Computed values

[r²SCAN+rVV10 shifted to the HSE06 gap] C13H10ClNO (P-1, No. 2): long-wavelength limit of the optical refractive index n∞ = 1.85, ε∞ = 3.41, index of refraction n for 589 nm light = 1.91, long-wavelength birefringence = 0.465, birefringence Δn at 589 nm = 0.545, Abbe value = 17
[r²SCAN+rVV10] amorphous Si88Zr12 oxynitride with 83% N (remark: a learned potential made the glass): density = 3.318 g/cm3, modulus of elasticity = 204.017 GPa, average number of nearest neighbors per cation = 4.186, average bond distance = 1.802 Å, E_form = -1.414 eV/atom
[r²SCAN+rVV10] P42/nmc ZrO2(001) on monolayer MoTe2 (remark: this method missed its lab check): out-of-plane static dielectric constant of the film = 17.3
[GGA-PBEsol] Pd6CuIn2 (C2/m, No. 12): volume = 15.3 Å^3/atom
[r²SCAN+U] Ba3Cr(BO3)3 (R-3, No. 148): single-crystal elastic constant C11 = 142 GPa, single-crystal elastic constant C12 = 56.8 GPa, single-crystal elastic constant C13 = 66.8 GPa, single-crystal elastic constant C33 = 200 GPa, single-crystal elastic constant C44 = 49.2 GPa, single-crystal elastic constant C14 = 1.1 GPa
[r2SCAN meta-GGA] Ru2ZnB2 (Cmmm, No. 65): single-crystal elastic constant C11 = 457 GPa, single-crystal elastic constant C12 = 194 GPa, single-crystal elastic constant C13 = 143 GPa, single-crystal elastic constant C22 = 219 GPa, single-crystal elastic constant C23 = 135 GPa, single-crystal elastic constant C33 = 476 GPa
[r2SCAN meta-GGA] Pm3AgO6 (P-1): hole effective mass along b = 1.1 m_e, hole effective mass at 26° from [101] = 6.6 m_e, hole effective mass at 9° from [10−1] = 7.7 m_e
[r²SCAN with HSE06 band edges] CsSm(CO3)2 (C2/c), O vacancy, site 8f at 0.24 0.47 0.37, in the growth that favours it most (remark: further charges may be stable): E_form (EF at midgap) = 1.99 eV
[r²SCAN+rVV10] FrAmTe2 (R-3m): volume = 41.8 Å^3/atom
[r2SCAN meta-GGA] CaMgAl4 (F-43m): single-crystal elastic constant C11 = 103 GPa, single-crystal elastic constant C12 = 43.4 GPa, single-crystal elastic constant C44 = 23.3 GPa
[r²SCAN+rVV10] C24H12Cl4N4O2S8 (P-1): volume = 12.6 Å^3/atom; vs experiment: volume 13.26 Å³/atom (293 K, diffraction)
[HSE06 + SOC] Sr2VN3 (Cmce, No. 64), n-type carriers: maximum PF/τ at 300 K = 6.3 ×10¹⁰ W/(m K² s), maximum PF/τ at 600 K = 16 ×10¹⁰ W/(m K² s), maximum PF/τ at 900 K = 24 ×10¹⁰ W/(m K² s)
[r2SCAN meta-GGA] FeRh2In (R-3m, No. 166) (remark: not the ground state): density of states N(E) averaged over approximately EF ± 0.4 eV = 0.592 states/eV per atom, ω_max(Γ) of the simulation cell = 215.2 cm⁻¹, largest on-site spin moment = 3.552 Bohr magnetons
[r²SCAN+rVV10] K4LaNp3S8 (R-3m, No. 166): electron band mass = 0.54 m_e
[r2SCAN meta-GGA] Mg2CuZn (Cmcm, No. 63): real permittivity ε′ at 633 nm = -30, imaginary part of the dielectric function at 633 nm = 25
[r²SCAN+rVV10] strontium thioindate (SrIn2S4) (Fddd, No. 70): formation energy per atom = -1.30 eV/atom
[HSE06 hybrid DFT] Ni3Ag3Sn2 (P-6m2, No. 187): density of states N(E) averaged over approximately EF ± 0.2 eV = 0.360 states/eV per atom
[GGA-PBEsol] Sc2BiO (P4/nmm): ρph(300 K) along the most conductive axis = 27.47 micro-ohm cm, ρ_max/ρ_min over crystal directions = 13.68, phonon-limited electrical resistivity at 77 K from the Ziman formula = 5.28 micro-ohm cm, phonon-limited temperature coefficient of resistivity α (300 K) = 0.386 % per K, Drude transport lifetime τtr at T = 300 K = 11.6 fs, Drude plasma frequency ωp from PBEsol = 3.26 eV
[r2SCAN meta-GGA] Y3IrO (Cmcm, No. 63): minimum yttrium–oxygen bond distance d_min = 2.38 Å, minimum yttrium–iridium bond distance d_min = 2.86 Å
[r2SCAN meta-GGA] Ta5Ge3 (I4/mcm): free-carrier plasma energy without interband screening = 4.03 eV, unscreened plasma energy (minimum over polarisation directions) = 3.89 eV, lowest volume plasmon energy Ep = 21.12 eV, opaque-surface solar absorptance α_sol = 44 %, light transmittance τv of a 10 nm layer = 25 %, hyperbolic bandwidth = 0.00 eV
[r2SCAN meta-GGA] dibarium germanate (Ba2GeO4) (P2_1/m, No. 11): single-crystal elastic constant C44 = 20.4 GPa, single-crystal elastic constant C55 = 29.3 GPa, single-crystal elastic constant C66 = 13.3 GPa, single-crystal elastic constant C15 = -23.0 GPa, single-crystal elastic constant C25 = -2.1 GPa, single-crystal elastic constant C35 = -15.0 GPa
[r2SCAN meta-GGA] monoclinic silver antimony disulfide (C2/c, No. 15): hole effective mass along b = 1.2 m_e, effective hole mass along a direction tilted 4° from the normal to the a–b plane = 1.3 m_e, hole eff. mass (4° from a) = 2.1 m_e
[r2SCAN meta-GGA] ZnFeIrO6 (P-31c, No. 163), (10-10) facet, outermost layer FeO2 (out of FeIrO4), subsurface IrO2 (out of FeIrO4) and Zn2O4: surface energy per unit area = 1.21 J/m²
[DFT-LDA] As4Se3 (R-3m), at 1.5 GPa: lowest zone-center optical phonon frequency (negative if imaginary) = 50.39 cm⁻¹